DFT results

optB86b-vdW run on MgSe4SnSr (Fdd2) finished: volume = 28.7 A^3/atom; vs expt.: volume 28.47 Å³/atom (293 K, diffraction)
optPBE-vdW run on B4P3As (P3m1), (11-20) surface, 6.5 Å film finished: E_vac − E_CBM = 4.47 eV
DFT-r2SCAN run on Si3Y (I4/mmm) finished: volume = 17.7 A^3/atom
Boltzmann equation in the hybrid HSE06 run on LaLu3O14Ti4 (R32), temperature: 300 finished: phonon ⟨Γ/ω⟩ at 300 K (HSE06, BTE) = 9.58 %
r²SCAN+rVV10 run on BBaF2GaO3 (P63/m) finished: volume = 12.2 A^3/atom; vs expt.: volume 12.54 Å³/atom (diffraction)
DFT-r2SCAN run on CaMg2Zn (P4/nmm) finished: unsigned quadrupole coupling constant (QCC) of Zn = 10.9 MHz, maximum zinc nuclear quadrupole resonance (NQR) frequency = 3.26 MHz
DFT-HSE06 run on vacancy-ordered double perovskite Rb2ZrCl6 (Fm-3m) finished: theoretical E_gap = 5.03 eV
r²SCAN+U run on Fe2O3 (Pna21) finished: crystal density = 4.97 g/cm3, decomposition energy ΔEd (compound minus competing phases) = 34 meV/atom; vs expt.: Fe2O3 (hematite, R-3c): density 5.12 g/cm³